DFT results

We ran r2SCAN on Sc₆Ni₂Sb (No. 71) and found that its total spin moment (SOC included) is 0.78 μB per formula unit. We ran HSE06 on Mg replacing La (MgLa) in amorphous O₀.₆La₀.₄ (mean over sites) (remark: this method missed its lab check; a learned potential made the glass) and found that its E_vert(0→-1) referenced to the valence band maximum is 2.42 eV and its vertical CTL (0 → -1) depth from the CBM is 2.34 eV. When face-centered cubic Ag(110)/cubic CdSe(110), coincidence cell 3 is calculated with r2SCAN+rVV10 with HSE06 band edges (remark: this method failed a lab check: a barrier's change between two metals on one substrate), the n-type barrier height is 0.151 eV and the p-type barrier height is 1.24 eV. As measured, Ag on CdSe has a Schottky barrier for electrons of 0.43 eV (300 K). We ran r2SCAN+rVV10 on a film of orthorhombic MgTi₂O₅(001) on cubic AlSb(110) and found that its interfacial work of separation is 0.72 J/m2, its closest atomic contact across the interface is 1.76 angstrom and its interface dipole is -0.93 eV. When ordered VW₁.₅Mo₀.₅ (No. 12) is calculated with r2SCAN, the K0 is 269 GPa. We ran r2SCAN+U+rVV10 on Tl₂FeSnCl₆ (No. 2) and found that its DOS effective mass md* of the conduction band is 3.3 m0, its electron effective density of states (Nc) at 300 K is 1.5e+20 cm^-3, its E(next same-spin CB) − E(lowest CB) is 0.15 eV, its effective mass (holes) is 1.6 m0, its m*_DOS,h is 1.9 m0 and its valence-band effective DOS at 300 K is 6.6e+19 cm^-3. We ran PBEsol on ordered Eu₅Mg₀.₅Cd₀.₅ (No. 139) and found that its ρ is 6.562 g/cm^3, its average nearest-neighbor distance ⟨dNN⟩ is 3.544 angstrom, its a-axis length is 5.394 angstrom, its c lattice constant is 28.81 angstrom and its Eu-site bond distance averaged over the first neighbor shell is 3.729 angstrom. When PSeCl (No. 12) is calculated with HSE06, the calculated band-gap energy is 2.64 eV. When Na₃PdIn₃O₈ (No. 166) is calculated with r2SCAN, the nearest-neighbour Pd–O distance is 2.03 angstrom, the nearest-neighbour In–O distance is 2.18 angstrom and the nearest-neighbour Na–O distance is 2.42 angstrom. We ran r2SCAN on Ca₃Nb₂O₈ (No. 88) and found that its ρ is 4.21 g/cm^3, its formation energy ΔEcp relative to the most competing phases is 22 meV atom⁻¹ and its cohesive energy of the solid is 6.42 eV/atom. Measurements on Ca3Nb2O8 (phase not stated) find a density of 4.23 g/cm³. We ran r2SCAN on Al₀.₅Ho₀.₅O₀.₉₁N₀.₃₉ on GaN (remark: a learned potential made the glass) and found that its dielectric film density is 6.272 g/cm^3 and its electronic dielectric constant of the gate insulator is 3.946. We ran MGGAC on MgCo₂P₂ (No. 139) and found that its average DOS within approximately ±0.4 eV of the Fermi level is 0.546 states/eV per atom. We ran LDA on Rb₂PdO₂ (No. 71) and found that its frequency of the lowest Γ-point optical mode (negative values denote imaginary frequencies) is 73.66 cm^-1. When Mg₂Hg (No. 139) is calculated with r2SCAN, the cell volume per atom is 20.8 Å³/atom. Experiment gives Mg2Hg (Pnma) a volume of 21.05 Å³/atom (diffraction). When Cs3Pa2Se5F2 (I4/mmm) is calculated with r2SCAN+rVV10, the nearest-neighbour Pa–F distance is 2.15 angstrom, the nearest-neighbour Pa–Se distance is 2.76 angstrom, the nearest-neighbour Cs–F distance is 2.93 angstrom and the nearest-neighbour Cs–Se distance is 3.57 angstrom. We ran r2SCAN on a (101) film of La3Ta2N6 (about 12 Å thick, with V for the outermost Ta) and found that its vacuum work function is 2.78 eV. When amorphous C89H11 at 2.505 g/cm³ is calculated with r2SCAN+rVV10 (remark: a learned potential made the glass), the harmonic lattice specific heat CV at 500 K is 1.31 J g⁻¹ K⁻¹ and the harmonic lattice specific heat CV at 600 K is 1.51 J g⁻¹ K⁻¹. We ran r2SCAN on Sr₂LuRhO₆ (No. 14) and found that its zz component of the Sr electric-field-gradient tensor in its principal axis system is -3.91 ×10²¹ V/m², its EFG asymmetry parameter η at the Sr site is 0.71, its magnitude of the Sr quadrupole coupling constant is 28.9 MHz, its maximum strontium nuclear quadrupole resonance (NQR) frequency is 4.61 MHz, its zz component of the Lu electric-field-gradient tensor in its principal axis system is 1.63 ×10²¹ V/m² and its EFG asymmetry parameter η at the Lu site is 0.74. When Cs₂GeF₆ (cesium hexafluorogermanate) (No. 225) is calculated with evGW@r2SCAN, the calculated direct gap Eg,dir is 12.09 eV. When beta-krypton difluoride (at 2 GPa) is calculated with r2SCAN+rVV10, the frequency of the lowest Γ-point optical mode (negative values denote imaginary frequencies) is 35.98 cm^-1. We ran r2SCAN shifted to the HSE06 gap on BaMg₂Ti₂O₇ (No. 44) and found that its RI at 589 nm (along a) is 2.18, its refractive index n along [010] at λ = 589 nm is 2.11 and its refractive index for 589 nm light polarised parallel to the c-axis is 2.13. We ran r2SCAN on CaLaY₄ (No. 12) (remark: metallic, and in good metals electrons carry most of the heat) and found that its B/G is 1.51, its longitudinal sound velocity is 3.83 km s⁻¹, its transverse elastic wave velocity vt is 2.27 km s⁻¹, its mean sound speed is 2.51 km s⁻¹, its Debye temperature θD is 228 K and its minimum lattice thermal conductivity is 0.43 W m⁻¹ K⁻¹. When C replacing Si paired with Hf replacing Si (CSi–HfSi) in α-quartz silica (No. 154) is calculated with r2SCAN (remark: C_Si–Hf_Si can rearrange into a lower defect), the metastable (-/0) defect level above the top of the valence band is 5.86 eV. We ran r2SCAN on Pa(SeO₃)₂F (No. 15) and found that its convex hull distance ΔE_hull is 0.0 meV atom⁻¹, its cohesive energy of the solid is 4.96 eV/atom, its ρ is 5.11 g/cm^3 and its DFT+SOC formation energy is -2.031 eV/atom. We ran r2SCAN+rVV10 on LiHgI (No. 63) and found that its mercury 5d occupation number per atom is 10, its mercury 5d band centre (filled states only, valence band top at zero) is -5.65 eV, its iodine 5p occupation number per atom is 5.7 and its iodine 5p band centre (filled states only, valence band top at zero) is -2.34 eV. We ran HSE06 on SrSn₂O₅ (No. 63) and found that its cell volume per atom is 14.0 Å³/atom. We ran r2SCAN on ScW₃B₄ (No. 25) and found that its interband imaginary permittivity ε″ at 0.5 eV is 43, its interband imaginary permittivity ε″ at 0.75 eV is 40, its interband imaginary permittivity ε″ at 1 eV is 29, its interband imaginary permittivity ε″ at 1.25 eV is 30, its interband imaginary permittivity ε″ at 1.5 eV is 29 and its interband imaginary permittivity ε″ at 2 eV is 29. We ran r2SCAN with HSE06 band edges on Si replacing Ga (SiGa) in Ga₂AlN₃ (No. 44) (in the growth that favours it most) and found that its formation energy (charge +1, Fermi level at VBM) is -2.41 eV and its formation energy (charge 0, Fermi level at VBM) is 1.32 eV. When NaCeCu₂Cl₈ (No. 2) is calculated with r2SCAN+U, the formation energy from the elements is -1.53 eV/atom. When N replacing O (NO) in dehydroxylated pyrophyllite (Al₂Si₄O₁₁) (site 2i at 0.4 0.18 0.63) is calculated with r2SCAN+rVV10 with HSE06 band edges, the (-/0) defect level above the top of the valence band is 2.22 eV and the (-/0) defect level below the bottom of the conduction band is 3.89 eV. When CaY₂Pd (No. 123) is calculated with PBEsol, the elastic stiffness c33 is 58.83 GPa, the elastic stiffness c44 is 19.68 GPa, the Poisson's ratio νH in the Hill approximation is 0.309, the speed of sound (longitudinal, polycrystalline) is 3.844 km s⁻¹, the vt (polycrystal) is 2.021 km s⁻¹ and the Debye characteristic temperature from elastic data is 220.9 K. When B₄As₃P (No. 215) is calculated with PBEsol (remark: doubtful), the static dielectric constant is 9.9.